At the DFT (PBEsol) level, half-Heusler TiPdGe shows a hole eff. mass (directional harmonic avg.) of 0.836 mₑ, a G_VRH of 54.70 GPa, a Hill Young's modulus EH of 146.3 GPa, a C11 of 193.4 GPa and a C12 of 127.7 GPa.
At the DFT (r2SCAN) level, VW2AlB4 in Pmmm (no spin) shows a ΔHf of -0.48 eV atom⁻¹.
At the HSE06@PBE level, cristobalite-type BPO4 in I-4, tetragonal shows a computed min. direct gap of 9.627 eV.
According to DFT (PBEsol), Au2S in Pn-3m, cubic ((001) biaxial strain, ε = +1%) has a lowest ω_opt(Γ) (< 0 if imaginary) of 17.52 cm-1.
According to r²SCAN+U, FeWO4 in Pc, monoclinic has a ΔHf of -1.98 eV atom⁻¹. In experiments on FeWO4 (P2/c), the formation enthalpy is -1155 kJ/mol (298 K).
According to hybrid DFT (HSE06), Al2AsSb in P-4m2 (+2.4% uniaxial strain along [001], other dimensions held) has a computed band gap of 1.39 eV.
According to r²SCAN+rVV10, Cs2CrSe2 in Ibam, orthorhombic has a mean atomic volume of 35.5 Å³/atom.
At the rev-vdW-DF2 level, Na3HO in R-3m, rhombohedral shows a mean atomic volume of 15.2 Å³/atom.
At the PET-OMAD-S (machine-learned potential) level, cubic ZrAl3 shows a K0 of 95 GPa.
According to r²SCAN+rVV10, Al2SnI2 in I-4m2, tetragonal has a total magnetic moment per atom of 0.00 Bohr magnetons per atom.
According to r²SCAN+D4, BiSI in Pmmn, orthorhombic has a crystal density of 5.64 g/cm³ and a formation energy ΔEcp relative to the most competing phases of 37 meV per atom. Experiment gives BiSI (Pnma) a density of 6.87 g/cm³ (298 K, X-ray).
According to DFT (PBEsol), W2Nb in P-3m1, trigonal (cell parameters taken from W2Mo) has a lowest ω_opt(Γ) (< 0 if imaginary) of 162.6 cm-1, a phonon-limited basal-plane resistivity at 300 K of 3.166 uOhm cm, a phonon-induced electrical resistivity in the c direction at 300 K of 3.259 uOhm cm, an electron-phonon mass enhancement parameter λ of 0.202 and an electron MFP at 300 K of 24.99 nm.
According to DFT (r2SCAN), L10 NiCu in P4/mmm has a crystal density of 9.32 g/cm³, a cohesive energy of the solid of 4.19 eV atom⁻¹ and a N(EF) of 0.92 per eV per atom.
At the the learned potential PET-OMATPES (at r²SCAN's structures) level, alpha-FeSO4 shows a formation energy calculated with a machine-learned force field (MLFF) of -1.522 eV atom⁻¹, a MLIP energy relative to the mixture or to the other trial of -121 meV per atom and a P_MLIP (DFT cell) of -1.5 GPa. As measured, FeSO4 (Cmcm) has a formation enthalpy of -932 kJ/mol, or -1.61 eV/atom (powder, 298.15 K, enthalpy of solution).
At the r²SCAN+rVV10 level, NiNbSe3 in C2/m, monoclinic shows a ΔHf of -0.70 eV atom⁻¹.
According to DFT (PBEsol), shandite-type Ni3Tl2S2 has a cell length a of 5.419 Å, a cell length c of 13.70 Å, a crystal density of 9.278 g/cm³, an average distance from each atom to its closest neighbor of 2.318 Å, a shortest Tl nearest-neighbour distance of 2.709 Å and a longest Tl bond length in the first coordination shell of 2.768 Å.
At the DFT (PBE) level, rock salt CaS shows a ν (Hill average) of 0.220, an isotropic aggregate VP of 6.528 km/s, a S-wave velocity of the polycrystalline material of 3.913 km/s and a θD from the mean sound velocity of 451.4 K.
At the DFT (LDA) level, L12 Pt3Sn in Pm-3m (at 8 GPa) shows a mean atomic volume of 15.4 Å³/atom. When Pt3Sn (Pm-3m) at ambient pressure is measured, the volume is 16.00 Å³/atom (diffraction).
According to hybrid DFT (HSE06), rock salt SrS in Fm-3m, cubic has a computed band gap of 3.47 eV. When it is measured, the band gap is 4.1 eV (298 K).
According to r²SCAN+rVV10, CaBi3O4Cl3 in I4mm, tetragonal has a total magnetic moment per atom of 0.00 Bohr magnetons per atom.
According to DFT (r2SCAN), CsCuO in I4/mmm has a total magnetic moment per atom of 0.00 Bohr magnetons per atom.
At the self-consistent phonons (a learned potential corrected by r²SCAN, on DFT's structure as the potential relaxed it when warm) level, ZrO(SO4) in I-4m2, tetragonal (temperature: 300) shows a lowest static mode wavenumber in the superlattice at 300 K from SCPH using an r2SCAN-corrected machine-learned force field of 35 cm-1, a lowest static phonon frequency among unit-cell-doubling modes at 300 K from SCPH using an r²SCAN-corrected interatomic potential of 59 cm-1, a lowest static optical phonon frequency at Γ (SCPH, r²SCAN-corrected potential, 300 K) of 35 cm-1, a σ^A (300 K, SCPH, r²SCAN-corrected ML potential) of 0.22, a V(300 K) from SCPH with an ML potential corrected to r²SCAN of 12.78 Å³/atom and a SCPH lattice vibrational free energy at 300 K (r2SCAN-corrected machine-learned force field) of 64.5 meV per atom.
According to DFT (PBE), Gd2FeIr3 in R-3m, rhombohedral has a crystal density of 14.70 g/cm³, a formation energy ΔEcp relative to the most competing phases of -41 meV per atom, a cohesive energy of the solid of 6.40 eV atom⁻¹ and a N(EF) of 0.77 per eV per atom.
At the DFT (r2SCAN) level, ScAg2Al in Fm-3m, cubic shows a crystal density of 6.77 g/cm³, a formation energy ΔEcp relative to the most competing phases of -11 meV per atom, a cohesive energy of the solid of 3.67 eV atom⁻¹ and a N(EF) of 0.37 per eV per atom.